tetragonal As4BaCo6 (I4/mmm) | r²SCAN | real part of the relative permittivity at 633 nm -2.3 | imaginary part of the dielectric constant at a wavelength of 633 nm 14
monoclinic F7SmZr (P21) | r²SCAN (remark: 4f levels left out) | energy above the ground-state hull 27 meV/atom | D_calc 4.27 g/cm3
Sr2PdLiN (P4/mmm) | PET-MAD-S 1.6 (machine-learned potential) | bulk modulus 49 GPa
hexagonal CuGeSc (P-62m) | r2SCAN + spin-orbit coupling (remark: The undoped crystal's own electrons and holes change the coefficient by 10 μV/K or more up to 10²¹ per cm³ at 300 K, up to 10²¹ at 600 K and up to 10²¹ at 900 K, and the second set's often at heavier doping and lower temperature too. Those values, of which some even have their sign reversed, hang on the overlap, and on giving electrons and holes the same relaxation time. r2SCAN can close a real gap. HSE06 gives these bands no gap) | intrinsic Seebeck coefficient at 300 K with DOS scattering -12 μV/K | intrinsic Seebeck coefficient at 600 K with DOS scattering -14 μV/K | intrinsic Seebeck coefficient at 900 K with DOS scattering -9 μV/K
rhombohedral ErKO2 (R-3m), temp. 300 K | r²SCAN | upper cut-off frequency enclosing 50% of the integrated spectral thermal conductivity κ(ω) 88 cm^-1 | upper cut-off frequency enclosing 90% of the integrated spectral thermal conductivity κ(ω) 156 cm^-1
monoclinic Ni2Pt2V (C2/m) | r²SCAN | intensity reflection coefficient at 450 nm 70 % | intensity reflection coefficient at 550 nm 67 % | intensity reflection coefficient at 633 nm 68 % | intensity reflection coefficient at 650 nm 69 %
tetragonal ClHYb (P4/nmm), temp. 300 K | r²SCAN | v_median of heat carriers along the axis of largest κ 1.4 km s⁻¹ | median relaxation time of heat-carrying phonons along the highest-κ direction 10 ps
monoclinic BCdNaS3 (Cc) | r2SCAN+rVV10 | D_calc 3.31 g/cm3 | energy relative to competing phases 27 meV/atom | cohesive energy 3.83 eV per atom
trigonal EuO9Ra3Ta2 (P-3m1) | r²SCAN | electric field gradient Vzz at Eu -9.01 ×10²¹ V/m² | ηQ(Eu) 0.00 | magnitude of CQ(Eu) 197 MHz | highest nuclear quadrupole resonance frequency of europium 59.0 MHz | electric field gradient Vzz at Ta 4.70 ×10²¹ V/m² | ηQ(Ta) 0.00
rhombohedral AgCu6 (R-3m) | BEEF-vdW | formation energy from the elements 0.09 eV per atom
triclinic F7SbSr (P-1) | r²SCAN | F_vib(50 K) 52 meV/atom | F_vib(100 K) 49 meV/atom | F_vib(200 K) 34 meV/atom | F_vib(298 K) 11 meV/atom | F_vib(600 K) -99 meV/atom | F_vib(1000 K) -303 meV/atom
triclinic O6V3Zn (P1) | r2SCAN+U | formation energy from the elements -2.33 eV per atom
orthorhombic Al2CaTe4 (Cccm) | r2SCAN+rVV10 | mean Bader basin volume V_Bader of Ca 16.1 Å3 | mean Bader basin volume V_Bader of Al 8.0 Å3 | mean Bader basin volume V_Bader of Te 46.4 Å3
orthorhombic B4Nb2Ta (Immm) | r²SCAN | phonon-limited resistivity at 300 K along the most conductive direction (r2SCAN) 8.18 uOhm cm | resistivity anisotropy ρ_max/ρ_min (r2SCAN) 1.39 | r2SCAN electron-phonon resistivity at 77 K in the Ziman approximation 0.81 uOhm cm | phonon-limited temperature coefficient of resistivity α (r2SCAN, 300 K) 0.454 % per K | r2SCAN Drude scattering time τ at 300 K 14.2 fs | Drude plasma frequency calculated with r2SCAN 5.90 eV
monoclinic Ag3Au2 (P2/m) | LDA | atomic volume 16.4 Å^3/atom
L12 FeNi3, isolated V solute atom | r²SCAN (remark: it replaces Fe; with a chemical potential of -0.51 eV for the replaced atom) | solution energy E_sol (elemental solute reference) -0.49 eV
Ca2LaCu6 (P6/mmm) | r²SCAN | imaginary part of the dielectric constant due to interband transitions at 0.5 eV 86 | imaginary part of the dielectric constant due to interband transitions at 0.75 eV 35 | imaginary part of the dielectric constant due to interband transitions at 1 eV 23 | imaginary part of the dielectric constant due to interband transitions at 1.25 eV 21 | imaginary part of the dielectric constant due to interband transitions at 1.5 eV 19 | imaginary part of the dielectric constant due to interband transitions at 2 eV 9.3
monoclinic AgKS3U (P21/m) | r2SCAN+rVV10 | magnitude of ms(U) with SOC 1.77 Bohr magnetons | total spin magnetic moment with spin-orbit coupling 1.89 μB per formula unit
In2Ge2O7 (Fd-3m) | HSE | theoretical min. direct gap 3.12 eV | theoretical E_gap with SO coupling 3.09 eV; vs measured: In2Ge2O7 (C2/m): band gap = 4.43 eV
alpha-BrHfN | rev-vdW-DF2 | atomic volume 21.3 Å^3/atom; vs measured: volume = 21.12 Å³/atom (diffraction)
monoclinic As2GaIn3N2 (Cm), (010) biaxial strain, ε∥ = +1%, ε⊥ = 0 | HSE | theoretical energy band gap 0.00 eV
monoclinic Br4CdCs2 (P21/c) | HSE | theoretical min. direct gap 4.60 eV | theoretical E_gap with SO coupling 4.51 eV
PbLaFe2O6 (Imm2) | r2SCAN+U | number of electrons in occupied 4f states per La atom 0.2 | La 4f-band center vs. EF (occupied states) -2.65 eV | number of electrons in occupied 3d states per Fe atom 5.6 | Fe 3d-band center vs. EF (occupied states) -6.42 eV | number of electrons in occupied 2p states per O atom 5.0 | O 2p-band center vs. EF (occupied states) -3.08 eV
orthorhombic RbF·H2O(101) (Pnma), terminated by RbO2 over 2 H | r²SCAN | surface energy per unit area 0.19 J m⁻²